{"formula": "ordered Sc0.5Al0.5N (100) surface", "sg": "Pmc2_1", "case": "ScN termination above AlN, from the bulk band edges", "xc": "hybrid DFT (HSE06)", "surface electron affinity [eV]": -0.5}
{"formula": "ordered Mg0.8Cd0.2S (10-10) surface", "sg": "P3m1", "case": "Mg5S5 termination above Mg3Cd2S5, from the bulk band edges", "xc": "DFT (r2SCAN)", "surface electron affinity [eV]": 3.6}
{"formula": "Mg4P6N12Se (211) surface", "sg": "I-43m", "case": "a half-occupied layer of N termination above N, from the bulk band edges", "xc": "DFT (r2SCAN)", "surface electron affinity [eV]": 1.1}
{"formula": "alpha-GaBr2", "sg": "Pnna", "case": "(001) surface, 10.0 Å film", "xc": "DFT (r2SCAN)", "surface electron affinity [eV]": 3.3}
{"formula": "orthorhombic GeS", "sg": "Pnma", "case": "(100) surface, ending in Ge over S, from the bulk band edges", "experiment": "GeS (Pnma): surface electron affinity 4.11 eV (photoemission ionisation energy minus band gap)", "xc": "r2SCAN+rVV10", "surface electron affinity [eV]": 3.7}
{"formula": "PbCa2 (100) surface", "sg": "Pnma", "case": "t_film = 11.0 Å", "xc": "HSEsol", "surface electron affinity [eV]": 2.3}
{"formula": "tausonite (TiSrO3)", "case": "(100) surface, TiO2 termination above SrO, from the bulk band edges", "experiment": "TiSrO3 (perovskite, Pm-3m): surface electron affinity 4.1 eV (single crystal)", "xc": "DFT (r2SCAN)", "surface electron affinity [eV]": 4.3}
{"formula": "BiCd2O2(AsO4)", "sg": "Cmc21", "case": "(010) surface, ending in 2 O over OAs, from the bulk band edges", "xc": "hybrid DFT (HSE06)", "surface electron affinity [eV]": 4.0}
{"formula": "Ag2BaO2 (001) surface", "sg": "I4_1/amd", "case": "a half-occupied layer of Ag termination above O, from the bulk band edges", "xc": "hybrid DFT (HSE06)", "surface electron affinity [eV]": 1.6}
{"formula": "baddeleyite-type TiO2", "sg": "P21/c", "case": "(100) surface, ending in O over Ti, from the bulk band edges", "experiment": "TiO2 (phase not stated): surface electron affinity 4.1 eV", "xc": "hybrid DFT (HSE06)", "surface electron affinity [eV]": 4.9}
{"formula": "GeAs2", "sg": "Pbam", "case": "sheet, 1 layer", "xc": "r2SCAN+D3(BJ)-ATM", "surface electron affinity [eV]": 3.9}
{"formula": "Ag2BrI", "case": "sheet", "xc": "r2SCAN+D3(BJ)", "remark": "doubtful", "electron affinity [eV]": 4.2}
{"formula": "YBa4SbO8 (111) surface", "sg": "Cmmm", "case": "O termination above 2 Ba, from the bulk band edges", "xc": "hybrid DFT (HSE06)", "surface electron affinity [eV]": -0.2}
{"formula": "CsMgInAs2", "sg": "C2/m", "case": "(010) surface, 8.8 Å film", "xc": "DFT (PBEsol)", "surface electron affinity [eV]": 3.1}
{"formula": "LuYO3", "sg": "C2", "case": "(110) surface, ending in O over YO and Y2O, from the bulk band edges", "xc": "hybrid DFT (HSE06)", "surface electron affinity [eV]": 0.2}
{"formula": "Cu2SrS2 (100) surface", "sg": "Pnma", "case": "a half-occupied layer of Sr termination above S, from the bulk band edges", "xc": "hybrid DFT (HSE06)", "surface electron affinity [eV]": 1.9}
{"formula": "calcium-ferrite-type Ga2CaO4 (001) surface", "case": "O termination above O and 2 Ga, from the bulk band edges", "xc": "DFT (r2SCAN)", "surface electron affinity [eV]": 1.5}
{"formula": "ordered Mg0.5Zn0.5S (100) surface", "sg": "Pna2_1", "case": "MgZnS2 termination above MgZnS2, from the bulk band edges", "xc": "hybrid DFT (HSE06)", "surface electron affinity [eV]": 3.0}
{"formula": "lithium niobate-type TiMgO3 (11-20) surface", "case": "O termination above O and O, from the bulk band edges", "xc": "hybrid DFT (HSE06)", "surface electron affinity [eV]": 3.3}
{"formula": "BiCr3B4O12 (01-12) surface", "sg": "R32", "case": "O termination above BiBO (out of BiCrB2O2) and O, from the bulk band edges", "xc": "r2SCAN+U", "surface electron affinity [eV]": 2.4}
{"formula": "minrecordite (CaZnC2O6)", "case": "(01-12) surface, a half-occupied layer of O termination above C, O, a half-occupied layer of O and CaZn, from the bulk band edges", "xc": "DFT (r2SCAN)", "surface electron affinity [eV]": 2.6}
{"formula": "K2S2O5 (010) surface", "sg": "P2_1/m", "case": "t_film = 6.1 Å", "xc": "vdW-DF2", "surface electron affinity [eV]": 2.7}
{"formula": "monoclinic GeO2 (001) surface", "case": "t_film = 4.4 Å", "xc": "hybrid DFT (HSE06)", "surface electron affinity [eV]": 4.7}
{"formula": "VY3O7 (011) surface", "sg": "C222_1", "case": "O termination above O, O and 3 O, from the bulk band edges", "xc": "DFT (r2SCAN)", "surface electron affinity [eV]": 4.6}
{"formula": "Ga4BaO7 (0001) surface", "sg": "P6_3/m", "case": "Ga termination above 3 O, from the bulk band edges", "xc": "DFT (r2SCAN)", "surface electron affinity [eV]": 3.3}
{"formula": "ZnMgLa2S5 (100) surface", "sg": "Cmc2_1", "case": "ZnMgLa2S5 termination above ZnMgLa2S5, from the bulk band edges", "xc": "DFT (r2SCAN)", "surface electron affinity [eV]": 3.5}
{"formula": "CdS (10-14) surface", "sg": "R3m", "case": "Cd termination above S, from the bulk band edges", "experiment": "CdS (P63mc): surface electron affinity 4.5 eV (n-type)", "xc": "hybrid DFT (HSE06)", "surface electron affinity [eV]": 4.7}
{"formula": "AgNb3O8", "sg": "Ibam", "case": "(110) surface, ending in 3 O over Ag2Nb2, from the bulk band edges", "xc": "hybrid DFT (HSE06)", "surface electron affinity [eV]": 3.8}
{"formula": "CuGaOS", "sg": "P21/c", "case": "(001) surface, 14.7 Å film", "xc": "r2SCAN+SOC", "surface electron affinity [eV]": 4.1}
{"formula": "Ho2CF2 (0001) surface", "sg": "P-3m1", "case": "F termination above Ho, from the bulk band edges", "xc": "DFT (r2SCAN)", "remark": "4f levels left out", "surface electron affinity [eV]": 2.6}
{"formula": "OsSmBa2O6 (100) surface", "sg": "Fm-3m", "case": "O termination above 2 Ba, from the bulk band edges", "xc": "DFT (r2SCAN)", "remark": "4f levels left out", "surface electron affinity [eV]": 2.1}
{"formula": "CuMgSe2O8 (011) surface", "sg": "P2_1/c", "case": "O termination above O, from the bulk band edges", "xc": "hybrid DFT (HSE06)", "surface electron affinity [eV]": 5.5}